1. ordered Mg0.5Zn0.5Se (P3m1, no. 156): DFT-PBEsol (remark: without LO-TO splitting) highest phonon wavenumber at q = 0 (without LO–TO splitting) 292 cm⁻¹
2. BeCaF4 (I4_1/amd, no. 141): r2SCAN+rVV10 (remark: without LO-TO splitting) highest phonon wavenumber at q = 0 (without LO–TO splitting) 858 cm⁻¹
3. AlScP2 (P3m1, no. 156): DFT (LDA) (remark: without LO-TO splitting) highest phonon wavenumber at q = 0 (without LO–TO splitting) 394 cm⁻¹
4. Sb2GaP2As (I-4m2): DFT-PBEsol (remark: without LO-TO splitting) highest phonon wavenumber at q = 0 (without LO–TO splitting) 337 cm⁻¹
5. VHfGe2 (P4/mmm, no. 123): DFT (r2SCAN) (remark: not the ground state; doubtful; without LO-TO splitting) highest phonon wavenumber at q = 0 (without LO–TO splitting) 275 cm⁻¹
6. gray tin (Sn), biaxial ε∥ = +3%, (001) plane: GFN1-xTB (tight binding) (remark: without LO-TO splitting) highest phonon wavenumber at q = 0 (without LO–TO splitting) 211 cm⁻¹; vs observed: Sn (diamond cubic (alpha-Sn), Fd-3m): highest zone-centre phonon 198 cm⁻¹ (film, 300 K, Raman spectroscopy)
7. SnCs2F6 (P-3m1, no. 164): hybrid DFT (HSE06) (remark: without LO-TO splitting) highest phonon wavenumber at q = 0 (without LO–TO splitting) 560 cm⁻¹
8. hcp Re (P6_3/mmc, no. 194), biaxial ε∥ = -3%, (10-10) plane: DFT-PBEsol (remark: without LO-TO splitting) highest phonon wavenumber at q = 0 (without LO–TO splitting) 153 cm⁻¹
9. ZrSiC2 (P3m1), +0.8% biaxial strain in the (0001) plane: DFT-PBEsol (remark: without LO-TO splitting) highest phonon wavenumber at q = 0 (without LO–TO splitting) 818 cm⁻¹
10. NiW3 (Pm-3m, no. 221): PET-OMAD-S (machine-learned potential) (remark: without LO-TO splitting) highest phonon wavenumber at q = 0 (without LO–TO splitting) 208 cm⁻¹
11. rock-salt CsF (Fm-3m), at 2 GPa: PET-OMAD-S (machine-learned potential) (remark: without LO-TO splitting) highest phonon wavenumber at q = 0 (without LO–TO splitting) 139 cm⁻¹; vs observed: CsF (Fm-3m): highest zone-centre phonon 127 cm⁻¹ (film, far-infrared transmission)
12. InCuNi (I4mm, no. 107): MACE-MPA-0 (machine-learned potential) (remark: without LO-TO splitting) highest phonon wavenumber at q = 0 (without LO–TO splitting) 192 cm⁻¹
13. Bi(TeO3)F (P21/c): r2SCAN+D4 (remark: without LO-TO splitting) highest phonon wavenumber at q = 0 (without LO–TO splitting) 750 cm⁻¹
14. α′-Ag3In (Pm-3m), -1% biaxial strain in the (001) plane: DFT-PBEsol (remark: without LO-TO splitting) highest phonon wavenumber at q = 0 (without LO–TO splitting) 158 cm⁻¹
15. AlB2-type YB2 (P6/mmm, no. 191), uniaxial strain ε = +1% along [11-20]: DFT (LDA) (remark: without LO-TO splitting) highest phonon wavenumber at q = 0 (without LO–TO splitting) 640 cm⁻¹
16. SrPb3O6 (R3): DFT (r2SCAN) (remark: without LO-TO splitting) highest phonon wavenumber at q = 0 (without LO–TO splitting) 598 cm⁻¹